Computed values

Experimentally, TiB (Pnma) has a thermal conductivity of 19.5 W/(m K) (ceramic, nanostructured, hot-pressed). When TiB [Pnma] (at 300 K) is calculated with r2SCAN (remark: metallic, and in good metals electrons carry most of the heat; the lattice part leaves out scattering by electrons, so may be too high), the electronic thermal conductivity κ_e at 300 K estimated using the Wiedemann-Franz law is 46 W/m-K, the lattice thermal conductivity κ_L in the a direction is 77 W/m-K, the lattice thermal conductivity along the b axis is 87 W/m-K and the phonon thermal conductivity parallel to c is 66 W/m-K.
Experiment gives unstrained Sr2TiO4 (I4/mmm) a volume of 13.58 Å³/atom (diffraction). We ran rigid-ion Morse (force field) on K2NiF4-type distrontium titanate (uniaxial [110] strain of +1.5%) and found that its average volume per atom is 14.0 Å^3/atom.
Experimentally, LuTaO4 (P2/c) has an electronic permittivity of 4.18 (M'-type fergusonite, P2/a, ceramic, 300 K, infrared reflectivity fit). When lutetium orthotantalate [P2/c] is calculated with r²SCAN with independent particles and HSE06's gap, the Abbe value is 43.0, the polarization anisotropy of the absorption onset is 0.11 eV, the IPA optical dielectric constant is 4.14, the theoretical maximum solar cell efficiency for a film 500 nm thick is 0.0 % and the linear absorption coefficient at a wavelength of 589 nm is 0.00 per μm.
We ran r²SCAN+U on NbV2O6 [Pc] and found that its max. atomic moment is 1.41 Bohr magnetons, its saturation magnetization is 0.36 T and its energy of the lowest non-ferromagnetic order relative to the ferromagnetic state is 5 meV per magnetic atom.
When B₂BiCaO₆ [R-3] is calculated with r2SCAN, the shear modulus μ is 48.8 GPa, the Young's modulus of elasticity is 127 GPa, the Poisson ratio (ν) is 0.30, the density ρ is 5.00 g/cm3, the inverse volume compressibility is 99.9 GPa and the elastic anisotropy (universal index) is 1.0.
When Li2BeSiO4 [Pc] (temperature: 300) is calculated with r2SCAN, the phonon thermal conductivity along the c axis at 300 K from r2SCAN Boltzmann transport calculations is 28.59 W/m-K.
We ran r²SCAN+U on Ge₂MnO₆ [P4₂/mnm] and found that its rms displacement of Mn along c at 298 K is 0.044 Å, its root mean square atomic displacement (Mn, ⊥ c, 298 K) is 0.049 Å, its rms displacement of Ge along c at 298 K is 0.045 Å, its root mean square atomic displacement (Ge, ⊥ c, 298 K) is 0.052 Å, its rms displacement of O along c at 298 K is 0.055 Å and its root mean square atomic displacement (O, ⊥ c, 298 K) is 0.066 Å.
When neutral V_O in C₂H₆BaN₈O₄ [C2/c] (at (0.01, 0.25, 0.57), Wyckoff 8f, μ_O at the O-rich limit) is calculated with r²SCAN+rVV10, the E_f (unrelaxed) is 6.56 eV and the total moment difference (final − initial) is 0.0 Bohr magnetons.
When a cubic Fe₃O₄(111)/hexagonal WB₂(0001) junction is calculated with r²SCAN+rVV10, the work of separation per unit area is 3.65 J m-2, the minimum distance across the interface d_min is 2.03 Å and the interfacial contact potential is 0.718 eV.
We ran r2SCAN on AgIn₁₁Sr [C2/m] and found that its average volume of strontium atoms by Bader partitioning is 23.4 Å3, its average volume of silver atoms by Bader partitioning is 21.9 Å3 and its average volume of indium atoms by Bader partitioning is 27.6 Å3.
When RhVZr₂ [P4/mmm] is calculated with HSE06, the electronic DOS in a window of about ±0.2 eV centered on the Fermi energy is 0.816 states/eV per atom, the average Fermi velocity is 3.967 10⁵ m/s, the elastic stiffness constant C11 is 161.9 GPa, the elastic stiffness constant C12 is 210.6 GPa, the elastic stiffness constant C13 is 104.8 GPa and the elastic stiffness constant C33 is 233.6 GPa.
We ran r2SCAN on B₂CrNb₂ [P4/mbm] and found that its Im ε_inter at ħω = 0.5 eV is 55, its Im ε_inter at ħω = 0.75 eV is 52, its Im ε_inter at ħω = 1 eV is 48, its Im ε_inter at ħω = 1.25 eV is 43, its Im ε_inter at ħω = 1.5 eV is 32 and its Im ε_inter at ħω = 2 eV is 27.
We ran r2SCAN on Mg₂N₂Zn [I4/mmm] and found that its E_above_hull is 62 meV atom⁻¹, its atomisation energy per atom is 3.50 eV/atom and its density ρ is 3.97 g/cm3.
We ran HSE06 on C₂NdO₆Rb [C2/c] (remark: 4f levels left out) and found that its calculated smallest valence-to-conduction band separation at the same k-point is 6.02 eV.
When Nb6PdPt [Pm-3] is calculated with r2SCAN, the g(E_F) is 1.06 per eV per atom.
We ran r²SCAN + SOC on electrons in the conduction band of CdCu₂S₄Si [I-42m] and found that its Seebeck coefficient α for a doping density of 1e+18/cm³ at 900 K is -452 uV/K, its Seebeck coefficient α for a doping density of 1e+19/cm³ at 900 K is -259 uV/K and its Seebeck coefficient α for a doping density of 1e+20/cm³ at 900 K is -108 uV/K.
We ran r2SCAN on AlCu₄Hf [F-43m] and found that its shear modulus μ is 57.7 GPa, its Young's modulus of elasticity is 154 GPa, its Poisson ratio (ν) is 0.33, its density ρ is 9.37 g/cm3, its inverse volume compressibility is 155 GPa and its elastic anisotropy (universal index) is 0.96.
We ran r2SCAN on SnZn₂ [Cmcm] and found that its C11 is 74.6 GPa, its C12 is 62.0 GPa, its C13 is 55.0 GPa, its C22 is 85.0 GPa, its C23 is 49.8 GPa and its C33 is 121 GPa.
We ran r²SCAN+U shifted to the HSE06 gap on MnO₆RhSn [P4₂nm] and found that its calculated absorption edge offset above E_g is 0.06 eV, its absorption threshold for vertical transitions at α = 10 μm⁻¹ is 1.70 eV, its direct contribution to the absorption coefficient at 589 nm is 14 per μm and its limiting efficiency of a 0.5-micrometre-thick solar cell based on the direct absorption spectrum is 28.8 %.
We ran r2SCAN on gadolinium-155 Mössbauer spectra of Au₂GdLi [P6₃/mmc] and found that its Gd isomer shift relative to the SmPd₃ source is 0.31 mm/s, its Gd quadrupole interaction eQV_zz is -4.20 mm/s, its Gd-site V_zz is -9.54 ×10²¹ V/m² and its η of the EFG at Gd is 0.03.
When electrons in the conduction band of KPrTe₂ [R-3m] is calculated with HSE06, the Seebeck coefficient α for a doping density of 1e+18/cm³ at 900 K is -669 uV/K, the Seebeck coefficient α for a doping density of 1e+19/cm³ at 900 K is -471 uV/K, the Seebeck coefficient α for a doping density of 1e+20/cm³ at 900 K is -277 uV/K and the Seebeck coefficient α for a doping density of 1e+21/cm³ at 900 K is -112 uV/K.
When Co2Zn3Sb4 [P21] is calculated with r²SCAN+rVV10, the density ρ is 8.10 g/cm3, the energy above the convex hull of competing phases is 77 meV atom⁻¹, the atomisation energy per atom is 2.95 eV/atom and the DOS at the Fermi level is 0.15 per eV per atom.
When AuC₂Nb₄Se [P-6m2] is calculated with r2SCAN, the real part of the relative permittivity at 633 nm is -0.55 and the absorptive part ε_2 of the complex permittivity for 633 nm light is 19.
When Ge₂Ni₄Sc [P4₂/mnm] is calculated with r2SCAN, the worst-axis resistivity scaling figure of merit ρ_0 × λ is 15.7 ×10⁻¹⁶ Ω m².